Computed values

* Al2CS [I-42d], carbon-on-sulfur antisite: r2SCAN with HSE06 band edges (remark: further charges may be stable) zero phonon line (hole capture at charge -2) 1.61 eV, relaxation energy (hole capture at charge -2) 0.42 eV, mean phonon energy (hole capture at charge -2) 47 meV, lower bound on the Huang Rhys factor (hole capture at charge -2) 8.9, classical barrier to nonradiative capture (hole capture at charge -2) 0.83 eV, emission peak if radiative (hole capture at charge -2) 1.19 eV
* lanthanum oxybromide [P4/nmm]: BLYP (remark: it relaxed far from the starting structure) computed least direct gap 3.98 eV [experiment: optical gap = 5.35 eV (powder, diffuse reflectance edge)]
* LiSr2Hg [Amm2]: r2SCAN+rVV10 shear modulus 9 GPa, Young's modulus 23 GPa
* VPdGe [Pnma]: r2SCAN meta-GGA energy of formation -0.42 eV per atom
* BaTh(PO4)2 [C2]: r2SCAN meta-GGA quadrupole coupling size (Th) 3166 MHz, highest NQR line (Th) 947 MHz, field gradient Vzz (P) -2.63 ×10²¹ V/m², field gradient's asymmetry (P) 0.73
* Pt7In3 [C2/m]: r2SCAN meta-GGA shortest distance from Pt to its first shell of neighbours 2.760 Å, longest distance from Pt to its first shell of neighbours 2.946 Å
* Ba2CeAg2S5 [C2/m]: r2SCAN+rVV10 hole mass (along b) 0.56 m_e, hole mass (at 7° from a) 1.5 m_e, hole mass (at 7° from the normal to the ab plane) 6.9 m_e
* Cu6GaSi [P-6m2]: r2SCAN meta-GGA interband ε2 (3 eV) 11, interband ε2 (5 eV) 8.1
* LiCrSnCl6 [P-31c]: r2SCAN+U energy above hull 35 meV/atom, density 3.06 g/cm³, formation energy with spin-orbit coupling -1.426 eV/atom
* Ba3V0.7Nb1.3O8 [R-3m], random alloy: r2SCAN meta-GGA volume 16.9 Å³ per atom
* MgGeF4 [C2]: r2SCAN+rVV10 and r2SCAN strongest infrared line 435 cm-1, strongest infrared line's intensity 323 km/mol, total infrared intensity 1708 km/mol, highest polar longitudinal frequency 634 cm-1
* CuAlIBr3 [P1]: r2SCAN+rVV10 band centre from the valence band top (filled shells, Br 4p) -3.38 eV
* Na2PtH6 [Fm-3m], cadmium substituting for sodium: r2SCAN with HSE06 band edges (remark: further charges may be stable) unpaired electrons (charge +1) 0.00, unpaired electrons (charge 0) 1
* PtZnIn [F-43m]: GGA-PBEsol lowest optical phonon at the zone centre (negative if imaginary) 137.0 cm⁻¹, electrons' mean free path at 300 K 13.87 nm
* IrGe4 [P3121]: r2SCAN meta-GGA elastic constant (C11) 205 GPa, elastic constant (C12) 85.7 GPa, elastic constant (C13) 71.1 GPa, elastic constant (C33) 241 GPa, elastic constant (C44) 76.2 GPa, elastic constant (C14) 10.0 GPa
* YbGeTe3 [P-31m]: r2SCAN+rVV10 net moment 0.00 μB per atom
* Ni4RhPt5 [P4/mmm]: r2SCAN meta-GGA permittivity at 633 nm (ε1) -17, permittivity at 633 nm (ε2) 24
* TiVMo2O6 [R3]: r2SCAN+U non-polar reference's energy above the crystal 250 meV/atom
* O'3-NaNiO2 [C2/m]: r2SCAN meta-GGA computed least direct gap 0.63 eV
* platinum tetrafluoride [Cmce]: r2SCAN+rVV10 energy of formation -1.39 eV per atom [experiment: PtF4 (Fdd2): formation enthalpy = -681.2 kJ/mol, or -1.412 eV per atom (at 298 K, by solution calorimetry)]
* ordered AgAlTe1.5S0.5 [C2], (11-1)-oriented surface, Ag termination above Te, from the bulk band edges: HSE06 hybrid DFT surface electron affinity 3.77 eV
* LaY3(BO3)4 [R32], holes: r2SCAN + spin-orbit coupling highest power factor over relaxation time (300 K) 5.0 ×10¹⁰ W/(m K² s), highest power factor over relaxation time (600 K) 13 ×10¹⁰ W/(m K² s), highest power factor over relaxation time (900 K) 19 ×10¹⁰ W/(m K² s)
* double perovskite Ba2ScTaO6 [Fm-3m]: r2SCAN meta-GGA static permittivity 38.1
* CrNiP [Pnma], (001) surface, 10.0 Å film: GGA-PBEsol (remark: not the ground state; doubtful) surface energy 2.13 J/m²
* TaVMn4Ga2 [I4/mmm]: GGA-PBEsol (remark: doubtful) lowest optical phonon at the zone centre (negative if imaginary) 122.3 cm⁻¹
* CsLi2CeBr6 [R-3]: r2SCAN+U energy above hull 32 meV/atom, density 3.33 g/cm³
* V2InC [R-3m]: r2SCAN meta-GGA colour CIELAB (L*) 78, colour CIELAB (a*) 0.00, colour CIELAB (b*) 0.00, colour CIELAB (C*) 0.00
* AgBiIn4Se8 [R3m]: r2SCAN+rVV10 field gradient Vzz (Ag) -2.66 ×10²¹ V/m², field gradient's asymmetry (Ag) 0.00, field gradient Vzz (Bi) -5.97 ×10²¹ V/m², field gradient's asymmetry (Bi) 0.00, quadrupole coupling size (Bi) 61.0 MHz, highest NQR line (Bi) 10.2 MHz
* DyMn2GeSi [I4mm], lattice fixed to that of LaMn2GeSi: GGA-PBEsol density of states within about 0.2 eV of the Fermi level 1.873 states/eV per atom, spin polarisation near the Fermi level -76.88 %, largest spin moment on one atom 4.679 μB
* CsK4Cu3F12 [Im-3]: r2SCAN meta-GGA volume 17.6 Å³ per atom
* SrBe2P2 [I4/mmm]: MACE-MPA-0 (machine-learned potential) lowest optical phonon at the zone centre (negative if imaginary) 101.3 cm⁻¹
* CaYCuSeS2 [Cmcm]: r2SCAN + spin-orbit coupling undoped Seebeck coefficient (900 K) -248 μV/K